DFT results

compound; space group; case; functional; remark; result; measured
alpha-quartz SiO₂; -; S–Zr defect pair (SO–ZrSi); HSE06; the host may rearrange around S_O–Zr_Si(+2); magnetic moment (q = +2) 0 μ_B; -
Ag₂HgSnS₄; I-42m, no. 121; neutral Ag vacancy (VAg), Ag-rich growth conditions; r2SCAN+rVV10; -; defect formation energy (no ionic relaxation) 1.12 eV; -
Ni₅Sb; Cmmm, no. 65; -; r²SCAN; -; atomic volume 12 Å³/atom; -
SrMgZn₂F₈; Cmmm, no. 65; (001) biaxial strain, ε∥ = +2.4%, ε⊥ = 0; HSE06+BSE; -; "Eb^exc of the direct-exciton ground state 2.020 eV; spectral position of the lowest-energy bright exciton 5.864 eV; refractive index at 589 nm including excitonic effects 1.533"; -
Sc₂InS₄; Fd-3m, no. 227; -; r²SCAN; -; "abs. cross section per particle volume (small sphere in water, 400–700 nm) 4.1 μm²/μm³; abs. cross section per particle volume (small sphere in water, 700–1350 nm) 12 μm²/μm³"; -
K₂S₃; Cmc2₁, no. 36; ε_[100] = +2.4%, uniaxial; GGA-PBEsol; -; atomic volume 26 Å³/atom; unstrained K2S3 (Cmc21): volume = 27.08 Å³/atom (diffraction)
Ag3PS4; Pmn21; -; r²SCAN; -; "C11 65.2 GPa; C12 46.5 GPa; C13 25.1 GPa; C22 80.4 GPa; C23 49.0 GPa; C33 44.3 GPa"; -
C18F12; C2/c; -; r2SCAN+D3(BJ); -; formation energy from the elements -0.7 eV per atom; -
Ba(110)/B-terminated HfB₂(0001); -; -; r2SCAN+rVV10; -; "W_sep 3.19 J/m²; Wad (capped at 2γ_metal) 0.80 J/m²; θc 0 degrees; interfacial distance 2.34 angstrom"; -
Sc₃AlO₆; Cmc2₁, no. 36; -; r²SCAN; -; "mean vibrational wavenumber of the Sc sublattice 278 cm^-1; mean vibrational wavenumber of the Al sublattice 483 cm^-1; mean vibrational wavenumber of the O sublattice 456 cm^-1"; -
Sc₄CoNi₂Cu; R-3m, no. 166; -; r²SCAN; -; "number of 3d electrons per copper atom in filled states 9.7; band center ε_3d − EF of occupied Cu states -3.44 eV"; -
Bi₄Se₃S₃; Pmc2₁, no. 26; -; r2SCAN+D4; -; bulk modulus B0 33 GPa; -
NaCr₃V₂Se₈; C2/m, no. 12; -; r²SCAN; -; "energy above hull (E_hull) 22 meV atom⁻¹; crystal binding energy relative to isolated atoms 3.89 eV per atom; ρ_calc 5.12 g/cm^3"; -
SrMg₂In₃; Cmcm, no. 63; -; r²SCAN; -; "dNN(Mg–In) 2.89 angstrom; minimum In–In interatomic distance 2.90 angstrom; dNN(Sr–In) 3.34 angstrom"; -
BaPdAgGe₂; I-4m2, no. 119; -; r²SCAN; -; "shear modulus G 31.3 GPa; modulus of elasticity in tension 82.2 GPa; Poisson ratio (ν) 0.31; ρ_calc 7.50 g/cm^3; bulk modulus 73.2 GPa; universal anisotropy 0.48"; -
KSr₂AcSe₄; P2/m, no. 10; -; HSE06; -; calculated energy gap 2.4 eV; -
ScTi₂Cu₆; R-3m, no. 166; -; r²SCAN; -; atomic volume 14 Å³/atom; -
paracelsian-type SrGa₂Si₂O₈; -; Si vacancy (VSi), Wyckoff position 4e at (0.45, 0.7, 0.06); HSE06; further charges may be stable; "(2+/+) CTL below the CBM 5.26 eV; (+/0) CTL above the VBM 1.85 eV; donor ionization energy (+/0) 4.12 eV; (0/2-) CTL above the VBM 3.21 eV; (0/2-) CTL below the CBM 2.75 eV"; -
Ba₃SrMo₂O₉; P-3m1, no. 164; -; r2SCAN+U; "has imaginary modes; without LO-TO splitting"; highest optical phonon frequency at Γ 812 cm^-1; -
C₂₄H₃₀Fe₄O₁₄; P-1, no. 2; -; r2SCAN+rVV10; -; atomic volume 9 Å³/atom; -
Zr₁₂ZnIn₃; P4/mmm, no. 123; -; r²SCAN; -; formation energy from the elements -0.3 eV per atom; -
P6422 TaSi2(0001) on I222 Ag2BaSnSe4(010); -; -; r2SCAN+rVV10; this method failed a lab check: work of separation; W_sep 1.27 J/m²; -
BrF2; P1; -; r2SCAN+rVV10; -; formation energy from the elements -0.8 eV per atom; -
Na3Nd3ZrSe8; R-3m; -; HSE06; 4f levels left out; calculated energy gap 2.1 eV; -